CaY6Se8 (Fm-3m) | r2SCAN+rVV10 | color coordinate L* 33 | CIELAB a* 24 | color parameter b* -11 | colour coordinate C* (CIELAB) 27
MnPa₂SeS₄ (C2/m) | r2SCAN meta-GGA | absolute value of the spin moment μS at the Mn site (SOC included) 4.29 μB | absolute value of the spin moment μS at the Pa site (SOC included) 0.59 μB
ZrI₂ (P6₃/mmc) | r2SCAN meta-GGA | average volume per atom 32.5 Å3/atom; vs lab value: ZrI2 (P21/m): volume = 31.61 Å³/atom (diffraction)
Fe₂Ir₃RhPt₃ (Cm) | PBEsol+DMFT (remark: not the ground state) | maximum long-time d-shell magnetic moment in the paramagnetic phase 2.301 μB | maximum instantaneous local moment of a d shell 2.651 μB
RaPbTeO₆ (P312) | PET-MAD-S 1.6 (machine-learned potential) | K0 76 GPa
Sr₃MoO₆ (C2/m) | r2SCAN meta-GGA | stiffness matrix element C11 203 GPa | stiffness matrix element C12 48.5 GPa | stiffness matrix element C13 82.3 GPa | stiffness matrix element C22 177 GPa | stiffness matrix element C23 98.9 GPa | stiffness matrix element C33 190 GPa
Li₂ZnSnSe₄ (Pc) | r2SCAN meta-GGA | theoretical minimum vertical band gap in the presence of SOC 1.97 eV; vs lab value: band gap = 2.0 eV (powder, diffuse reflectance)
TlCdIBr₂ (P2₁/m) | r2SCAN+rVV10 shifted to the HSE06 gap | long-wavelength refractive index 2.12 | ion-clamped dielectric constant 4.50 | refractive index at 589 nm 2.22 | double refraction at long wavelengths 0.060 | refractive-index anisotropy at 589 nm 0.072 | Abbe coefficient 16
CuTiPSe₅ (P-1) | r2SCAN+rVV10 | a-axis hole effective mass 0.47 mₑ | m*h (18° off [011]) 23 mₑ
Fe₇Ru₂Si₉ (P-3m1), spin-orbit: if heavy | r2SCAN with the coupling to phonons | Sommerfeld coefficient γ (r2SCAN, SOC-corrected where applicable) 4.06 mJ/(mol K²)
TlMgSbCl₆ (P312) | r2SCAN with spin–orbit coupling | electronic band gap at the r2SCAN+SOC level 3.12 eV
Mn₃CrSe₈ (R-3m) | HSE06 hybrid DFT | theoretical electronic band gap 0.00 eV
Mg₄Pd₁₅Sn (P4/mmm) | r2SCAN meta-GGA | average volume per atom 15.4 Å3/atom
Sr₄OCl₆ (P6₃mc) | r2SCAN+rVV10 and r2SCAN | Froehlich coupling parameter of the electron polaron 2.73 | e⁻ polaron binding energy 91 meV | electron-polaron mass m_pol 0.69 mₑ | mean longitudinal optical phonon energy 32 meV
NaPuF₅ (P-1) | r2SCAN meta-GGA | nearest-neighbour Pu–F distance 2.10 angstrom | nearest-neighbour Na–F distance 2.27 angstrom
PaOSeI (R3m) | r2SCAN shifted to the HSE06 gap with spin–orbit coupling | refractive index at 589 nm (E ⊥ c) 3.52 | c-axis refractive index at 589 nm 3.22
C10H10Cl2 (P21) | HSE06 hybrid DFT | theoretical smallest valence-to-conduction band separation at the same k-point 4.83 eV | theoretical band gap with SOC 4.65 eV
LuNi2 Laves phase (Fd-3m), neutral Ni vacancy, Ni-rich | r2SCAN meta-GGA | energy of formation 2.29 eV
La₂CuIn₂ (C2/m) | r2SCAN meta-GGA | Im ε_inter at ħω = 3 eV 8.9 | Im ε_inter at ħω = 5 eV 7.5
Tl₃PuCl₆ (P2₁/c) | r2SCAN+U | absolute value of the spin moment μS at the Pu site (SOC included) 4.55 μB | total spin magnetization with SOC 4.85 μB per formula unit
BaAu2SnS4 (C2221), at 300 K | r2SCAN+rVV10 | median velocity of phonons carrying heat along the worst-conducting direction 0.97 km/s | median relaxation time τ of the heat carriers in the most thermally resistive direction 23 ps
Ra₂LaCu₂CoO₇ (Pmmm) | r2SCAN+U | electron effective mass 0.79 mₑ
Y₂CuIn₈ (P4/mmm) | r2SCAN meta-GGA | orbital-resolved DOS at EF for Y 4d (eV⁻¹ per Y atom) 0.47 | orbital-resolved DOS at EF for Cu 3d (eV⁻¹ per Cu atom) 0.098 | orbital-resolved DOS at EF for In 5s (eV⁻¹ per In atom) 0.090 | orbital-resolved DOS at EF for In 5p (eV⁻¹ per In atom) 0.23
Nb₂SiTe₄ (P2₁/c), hydrogen interstitial | r2SCAN+rVV10 with HSE06 band edges | no-phonon line energy for electron trapping by the defect in charge state +1 0.22 eV | E_rel (e⁻ capture at q = +1) 0.02 eV | PL band maximum ħω_max for radiative capture of a CBM electron in charge state +1 0.20 eV | spectral width of the emission at T = 300 K (e⁻ capture, initial q = +1) 0.07 eV
Cmcm TiSi2(010) on Fd-3m MgAl2O4(100) | r2SCAN+rVV10 with HSE06 band edges (remark: this method failed a lab check: a barrier's change between two metals on one substrate) | n-SBH 2.53 eV | p-SBH 4.74 eV
K₂NaInAs₂ (Ibam) | r2SCAN+rVV10 | electric field gradient Vzz at As -14.9 ×10²¹ V/m² | quadrupole asymmetry parameter for arsenic 0.11 | magnitude of CQ(As) 112 MHz | highest As NQR frequency 56.0 MHz
CaMg₃GeN₄ (Cm), nitrogen vacancy, site 2a at 0.73 0 0.33, in equilibrium with the phases into which the crystal would decompose | r2SCAN with HSE06 band edges (remark: further charges may be stable) | E_form at the VBM (q = +3) 0.01 eV | E_form at the VBM (q = +2) 0.06 eV | E_form at the VBM (q = +1) 0.39 eV | E_form at the VBM (q = 0) 2.69 eV
Sr₂Ga₂Al₂TeS₇ (Cm) | r2SCAN meta-GGA (remark: doubtful) | hole effective mass mh* harmonically averaged over directions 1.671 mₑ
Er3GaS6 (Cmc21), at 600 K | r2SCAN meta-GGA | heat-carrier mean free path (median) 29 nm | median phonon group velocity (heat-carrying modes) 2.4 km/s | median phonon lifetime (heat-carrying modes) 12 ps
Ni₂FeSi (P4/mmm) | r2SCAN meta-GGA | width of the photon-energy range with hyperbolic dispersion 0.00 eV | mean imaginary part of the interband dielectric function from 800 to 2500 nm 50
Ti₃B₄ (C2/m), substitutional chlorine impurity at the boron site (9-fold site), 1 in 20 | DFT-LDA | DOS within ~0.4 eV of EF 0.348 states/eV per atom
Mg₂SeS (I-42d), at 300 K | r2SCAN meta-GGA | phononic part of the thermal conductivity for heat flow along the crystallographic a axis 14 W/mK | lattice thermal conductivity κl in the b direction 14 W/mK | κph ∥ c 14 W/mK